{"compound": "orthoferrite SmFeO₃", "method": "vdW-DF-cx", "unit-cell edge length a [angstrom]": 5.640, "unit-cell edge length b [angstrom]": 7.634, "length of lattice vector c [angstrom]": 5.331, "experiment": "a = 5.591, b = 7.711, c = 5.402 Å (295 K, powder XRD, on the paper's own axes)"}
{"compound": "MgCu2-type lanthanum dialuminide", "method": "DFT-PBEsol", "formation energy [eV per atom]": -0.51, "experiment": "formation enthalpy -36 kcal/mol (298 K)"}
{"compound": "ReGaSi", "space_group": "P4/nmm, no. 129", "method": "BLYP", "formation energy [eV per atom]": -0.04}
{"compound": "Ru₂AgZn₉", "space_group": "P4/mmm, no. 123", "method": "DFT-r2SCAN", "volume [Å³ per atom]": 13.9}
{"compound": "Ni₃AlGe", "space_group": "P1̄, no. 2", "method": "DFT-r2SCAN", "ω_p [eV]": 3.71, "r.m.s. Fermi speed [×10⁵ m/s]": 4.43, "ρ_0 × λ [×10⁻¹⁶ Ω m²]": 17.1, "minimum plasma energy ħω_p [eV]": 2.85, "largest intraband plasma frequency [eV]": 4.30, "resistivity × MFP along the best axis [×10⁻¹⁶ Ω m²]": 13.7}
{"compound": "Ba₂PaZrO₆", "space_group": "P4/mmm, no. 123", "method": "DFT-r2SCAN", "net magnetization [T]": 0.057, "spin polarization at the Fermi level [%]": 89}
{"compound": "K4InBr4Cl", "space_group": "I4/m", "method": "r2SCAN+rVV10", "K 3p electron count per atom (filled states)": 6.0, "mean energy of the filled potassium 3p states measured from the valence band edge [eV]": -13.02, "In 5s electron count per atom (filled states)": 1.9, "mean energy of the filled indium 5s states measured from the valence band edge [eV]": -2.41, "In 5p electron count per atom (filled states)": 0.8, "Br 4p electron count per atom (filled states)": 5.7}
{"compound": "Mn3Nb8O16", "space_group": "Cm", "method": "DFT-r2SCAN", "calculated bandgap energy [eV]": 0.00}
{"compound": "LaSc₅In₄", "space_group": "P4/mmm, no. 123", "method": "DFT-r2SCAN", "B_0 [GPa]": 59}
{"compound": "Ti8MnSi2", "space_group": "Immm", "method": "DFT-r2SCAN", "nearest-neighbour bond length d(Ti–Mn) [angstrom]": 2.35, "nearest-neighbour bond length d(Ti–Si) [angstrom]": 2.71, "minimum Ti–Ti interatomic distance [angstrom]": 2.77}
{"compound": "tetragonal yttrium oxyfluoride", "system": "S_{F} center, in the growth that favours it most", "method": "r2SCAN with HSE06 band edges", "formation energy E_f of the defect with charge 0 for a Fermi level at the top of the valence band [eV]": 2.87, "formation energy E_f of the defect with charge -1 for a Fermi level at the top of the valence band [eV]": 4.60}
{"compound": "TiZn₃", "space_group": "P6₃/mmc, no. 194", "method": "DFT-r2SCAN", "single-crystal elastic constant C11 [GPa]": 176, "single-crystal elastic constant C12 [GPa]": 99.7, "single-crystal elastic constant C13 [GPa]": 63.1, "single-crystal elastic constant C33 [GPa]": 235, "single-crystal elastic constant C44 [GPa]": 50.1}
{"compound": "Na3ZnB5O10", "space_group": "P21/c", "method": "DFT-r2SCAN", "formation energy [eV per atom]": -2.42}
{"compound": "As₂Se₃ (arsenic triselenide)", "space_group": "C2/m, no. 12", "system": "F_{Se} center, site 4i at 0.27 0 0.33", "method": "DFT-HSE06", "trap level E_t − E_v (-1/+1) [eV]": 0.70, "trap depth E_c − E_t (-1/+1) [eV]": 0.30}
{"compound": "Sc₄BBr₂Cl₃", "space_group": "C2/m, no. 12", "method": "DFT-r2SCAN", "ρλ product along the least favorable axis [×10⁻¹⁶ Ω m²]": 317}
{"compound": "InTaO₄ (indium tantalate)", "space_group": "I4₁md, no. 109", "method": "DFT-r2SCAN", "calculated density [g/cm3]": 8.088, "avg. NN distance r_NN [angstrom]": 1.986, "unit-cell edge length a [angstrom]": 6.779, "length of lattice vector c [angstrom]": 6.429, "mean bond length between the In site and its 6 nearest neighbours [angstrom]": 2.156}